DFT results

Boltzmann equation in r2SCAN+U run on Cu2O5Pd3 (space group No. 66), temperature: 300 finished: mean width of the phonons, as a share of their frequency, at 300 K by the Boltzmann equation in r2SCAN+U = 0.49 %, share of the lattice thermal conductivity that is tunnelling between modes at 300 K by the Boltzmann equation in r2SCAN+U = 1.19 %
DFT (PBEsol) run on C2PbSi (space group No. 156) finished: bulk modulus = 147 GPa
r2SCAN and r2SCAN+rVV10 run on BaCa2S4Sr (space group No. 74) finished: highest polar longitudinal frequency = 318 cm-1
r2SCAN+U run on O6TeW (space group No. 14) finished: density = 7.01 g/cm³, energy above competing phases = 18 meV/atom
hybrid DFT (HSE06) run on C12H8P8 (space group No. 2) finished: calculated band gap = 2.83 eV
DFT-LDA run on AgP2S6V, neutral phosphorus antisite on the sulfur site (site 2 of 3) in a sheet, 20 atoms/cell (remark: not the ground state; doubtful) finished: work function = 5.64 eV
PET-MAD-S 1.6 (machine-learned potential) run on triclinic CaGe2O5, under biaxial strain of +1% in the (010) plane finished: volume = 11.5 Å³/atom; vs observed: unstrained CaGe2O5 (P-1): volume = 11.35 Å³/atom (diffraction)
DFT (r2SCAN) run on Ca4YO(BO3)3 (yttrium calcium oxyborate) (space group No. 8) finished: energy of formation = -3.24 eV/atom
r2SCAN+U run on CaO8V4 (space group No. 12) finished: mean Bader basin volume (Ca) = 13.2 Å³, mean Bader basin volume (V) = 7.5 Å³, mean Bader basin volume (O) = 15.1 Å³
DFT (r2SCAN) run on Pt3SrZn2 (space group No. 191) finished: mean Bader charge (Sr) = 1.45 e, mean Bader charge (Pt) = -0.79 e, mean Bader charge (Zn) = 0.45 e
DFT (r2SCAN) run on NiAs-type NbS (space group P63/mmc), (10-10) surface, 11.3 Å film finished: work function = 4.06 eV
DFT (r2SCAN) run on CoMoTi2 (space group No. 123) finished: density of states within about 0.4 eV of the Fermi level = 0.783 states/eV per atom, spin polarisation near the Fermi level = 4.06 %, largest spin moment on one atom = 1.120 μB
HSE06 + SOC run on Hg0.5Zn0.5S0.625Te0.375/Zn0.5Mg0.5Se0.8125Te0.1875 on InP(001) finished: electron barrier from the first layer into the second = 1.054 eV, hole barrier from the first layer into the second = 0.569 eV, calculated first layer's gap = 0.884 eV, calculated second layer's gap = 2.508 eV
hybrid DFT (HSE06) run on CuGe2MgO6 (space group No. 15) finished: calculated band gap = 3.58 eV
DFT-LDA run on layered lithium niobite finished: volume = 9.1 Å³/atom; vs observed: volume = 9.66 Å³/atom (diffraction)
r2SCAN+rVV10 run on wurtzite lithium bromide finished: net moment = 0.00 μB/atom
GFN1-xTB (tight binding) run on beta-gallium oxide, +1% uniaxial strain parallel to [010] finished: energy relative to the unstrained cell = 0.499 meV/atom, uniaxial stress, positive in tension = 1.473 GPa
DFT (r2SCAN) run on NiSiV6 (space group No. 200) finished: log moment slope with log volume = 1.38, hydrostatic bulk modulus = 206 GPa
r2SCAN+rVV10 run on Cs6HgS4 (space group No. 186) finished: mean Bader charge (Cs) = 0.76 e, mean Bader charge (Hg) = 0.43 e, mean Bader charge (S) = -1.24 e
r2SCAN+U+rVV10 run on KFeAuI5 (space group C2/c) finished: largest spin moment within a sphere = 3.79 μB
r2SCAN+rVV10 run on UTeO5 (uranyl tellurite) (space group No. 57) finished: calculated band gap = 2.30 eV
a learned potential, harmonic, on a structure that the potential relaxed and DFT didn't run on O4RuSr (space group No. 88) finished: lowest optical phonon at Γ (negative if imaginary) by a learned potential = 78 cm⁻¹, highest phonon at Γ without the LO shift by a learned potential = 838 cm⁻¹, lowest phonon among the waves that double the cell (negative if imaginary) by a learned potential = 51 cm⁻¹, most imaginary phonon (negative, or 0 if there is none) by a learned potential = 0 cm⁻¹, top of the phonon spectrum by a learned potential = 840 cm⁻¹, mean phonon frequency by a learned potential = 322 cm⁻¹
DFT (r2SCAN) run on PtRh3 (space group No. 221) finished: field gradient Vzz (Rh) = 0.20 ×10²¹ V/m², field gradient's asymmetry (Rh) = 0.00, field gradient Vzz (Pt) = 0.00 ×10²¹ V/m²
r2SCAN+rVV10 run on hexagonal Cr2AlC(0001)/cubic CaF2(111) (remark: this method failed a lab check: work of separation) finished: work of separation = 0.71 J/m²